Computed values

Ag7FeF12 in #148 by r²SCAN+U → volume per atom 14.5 Å³ per atom
Na3InPa2Te6 in #12 by r²SCAN+rVV10 → hole mass 2° off the c-axis 0.62 m_0, effective mass of holes in the b direction 0.88 m_0, effective mass of holes at 2° to the bc-plane normal 9.5 m_0
chalcopyrite CdSiP2, As dopant on a Si site (AsSi) by r²SCAN with HSE06 band edges → full width at half maximum of the emission band at room temperature for hole capture at charge 0 0.26 eV
Zr5SnSb3 in #193 by DFT (r2SCAN) → density of states at the Fermi level 0.66 per eV per atom
low quartz (SiO2), defect pair of an As dopant on a Si site and a P dopant on a Si site (AsSi–PSi) by DFT (r2SCAN) (remark: the host may rearrange around As_Si–P_Si(0)) → charge-state transition level (2+/0) referenced to the VBM 1.91 eV
Ag2BeSiTe4 in #82, hole carriers by r²SCAN with spin–orbit coupling → Seebeck coefficient at 900 K and a carrier concentration of 1e+18 cm⁻³ 609 uV/K, Seebeck coefficient at 900 K and a carrier concentration of 1e+19 cm⁻³ 420 uV/K, Seebeck coefficient at 900 K and a carrier concentration of 1e+20 cm⁻³ 242 uV/K, Seebeck coefficient at 900 K and a carrier concentration of 1e+21 cm⁻³ 107 uV/K
Zn0.4375Cd0.5625Te/MgTe on Zn0.5Cd0.5Te(001) by HSE06 with spin–orbit coupling → conduction band step from Zn0.4375Cd0.5625Te to MgTe 0.814 eV, valence band step from MgTe to Zn0.4375Cd0.5625Te 0.708 eV, theoretical Eg(Zn0.4375Cd0.5625Te) 1.50 eV, theoretical Eg(MgTe) 3.02 eV
Tl3AuO6 in #2 by DFT (r2SCAN) → Tl 6s partial density of states at the Fermi level per eV per Tl atom 0.001, Tl 6p partial density of states at the Fermi level per eV per Tl atom 0.001, Au 5d partial density of states at the Fermi level per eV per Au atom 0.028, O 2p partial density of states at the Fermi level per eV per O atom 0.025
BaPtBr4 in I-4m2 by r²SCAN with spin–orbit coupling → valence-band spin splitting Δv 22 meV, valence-band linear Rashba/Dresselhaus spin-splitting coefficient 0.12 eV Å, conduction-band spin splitting 24 meV
La2HfZrN2O4 in C2 by SevenNet-0 (machine-learned potential) → isotropic aggregate VS 3.118 km s⁻¹, elastic-constant Debye temperature TD 427.5 K
ordered ScMg1.5Zn1.5 in #160 by DFT (r2SCAN) → volume-normalised absorption cross-section of a small spherical particle in water over 400–700 nm 17 μm²/μm³, volume-normalised absorption cross-section of a small spherical particle in water over 700–1350 nm 5.9 μm²/μm³
ordered In0.5Al0.5P0.75As0.25 in #160, uniaxial strain ε = -1% along [0001] by DFT (PBEsol) (remark: doubtful) → direction-averaged optical dielectric constant 10.04, direction-averaged n(0) 3.169
CaPd6Sb in #123 by DFT (r2SCAN) → single-crystal elastic constant C11 168 GPa, single-crystal elastic constant C12 106 GPa, single-crystal elastic constant C13 113 GPa, single-crystal elastic constant C33 169 GPa, single-crystal elastic constant C44 64.9 GPa, single-crystal elastic constant C66 49.9 GPa
CsAgBr2, film with its surfaces parallel to the (100) planes, ~10 Å thick, outermost Ag replaced by Cu by vdW-DF3-opt1 → theoretical lowest direct bandgap 2.011 eV
Sr4Hf3O10 in #64 by r²SCAN shifted to the HSE06 gap → long-wavelength index of refraction 1.93, clamped-ion dielectric permittivity ε(∞) 3.74, 589 nm refractive index 1.97, static electronic birefringence 0.025, birefringence Δn at 589 nm 0.026, Abbe no. 43
GeO2 in #122, neutral He interstitial (He_i), 24-atom cell, Ge-rich growth conditions by DFT (r2SCAN) → ΔEf 0.26 eV
CrSn3Se6 in #146 by r²SCAN+rVV10 → magnitude of the spin contribution to the chromium magnetic moment in the presence of SOC 2.82 μ_B, total spin moment M_spin with spin–orbit coupling (SOC) 2.19 μB per formula unit
NaScCl4 in #60 by r²SCAN+rVV10 → centroid of the Na-projected phonon DOS 152 1/cm, centroid of the Sc-projected phonon DOS 230 1/cm, centroid of the Cl-projected phonon DOS 164 1/cm
orthorhombic AgTaO3 in Cmcm, electrons by r²SCAN with spin–orbit coupling → peak relaxation-time-normalized power factor at room temperature 25 ×10¹⁰ W/(m K² s), peak relaxation-time-normalized power factor at 600 K 63 ×10¹⁰ W/(m K² s), peak relaxation-time-normalized power factor at 900 K 97 ×10¹⁰ W/(m K² s)
C7H4ONBr in #4 by r²SCAN+rVV10 → energy above hull (E_hull) 459 meV per atom, cohesion energy 5.12 eV/atom, ρ_calc 2.08 g/cm³
Cs2LiIr(CN)6 in #225, Mössbauer signal from 193Ir nuclei by DFT (r2SCAN) → Ir Mössbauer isomer shift with respect to iridium metal 0.35 mm/s, Ir quadrupole splitting 0.00 mm/s
ordered In0.5Al0.5P in #115, O dopant on a P site (OP) by hybrid DFT (HSE06) → charge-state transition level (+/−) referenced to the VBM 1.13 eV, charge-state transition level (+/−) under the CBM 1.14 eV
LaSbO4 in #14, (100) surface plane, top layer O, then La, from the bulk band edges by hybrid DFT (HSE06) → valence band maximum below the vacuum level 6.57 eV
MgIr3Si7 in #167, (11-23) surface plane, top layer Mg, then Si and, on the other side, top layer Si, then Si and 2 Si by DFT (r2SCAN) → avg. surface energy γs 1.31 J/m2, average isotropic surface stress (positive = tensile) 2.7 N/m
NaSm2US6 in R3 by r²SCAN+rVV10 shifted to the HSE06 gap → long-wavelength index of refraction 2.31, clamped-ion dielectric permittivity ε(∞) 5.34, 589 nm refractive index 2.43, static electronic birefringence 0.018, birefringence Δn at 589 nm 0.017, Abbe no. 14
C14H13N5O5S in #2 by r²SCAN+rVV10 shifted to the HSE06 gap → long-wavelength index of refraction 1.78, clamped-ion dielectric permittivity ε(∞) 3.16, 589 nm refractive index 1.82, static electronic birefringence 0.387, birefringence Δn at 589 nm 0.438, Abbe no. 23
Rb2TeO3 in #150, -1.5% equibiaxial strain in (0001) by DFT (PBEsol) → lowest ω_opt(Γ) (< 0 if imaginary) 59.43 1/cm
SnBi4S7 in P-3m1, -2.4% uniaxial strain along [11-20] by PBE0 → theoretical lowest direct bandgap 1.671 eV
K2Cd(SeO3)2 in #166, O self-interstitial (O_i) by hybrid DFT (HSE06) → charge-state transition level (0/−) referenced to the VBM 2.31 eV, charge-state transition level (0/−) under the CBM 3.16 eV, charge-state transition level (−/2−) referenced to the VBM 3.63 eV, charge-state transition level (−/2−) under the CBM 1.84 eV
CaAc2VO6 in #14 by r²SCAN+U → energy above hull (E_hull) 3 meV per atom, ρ_calc 7.63 g/cm³, SOC-corrected formation energy -3.356 eV/atom
MnCr2O4 in #227 by r²SCAN+U → total magnetic moment per atom 0.14 Bohr magnetons per atom; vs observed: saturation moment per atom = 0.1714 μB (net low-temperature moment based on neutron diffraction)
Ba2Mg4AuGe3 in #115 by DFT (r2SCAN) → unscreened Drude plasma energy 3.44 eV, minimum principal-axis bare plasma energy ħω_p,min 1.17 eV, lowest plasmon energy 11.48 eV, solar energy absorption of an opaque layer 51 %, T_vis of a 10 nm film 38 %, hyperbolic window width 0.25 eV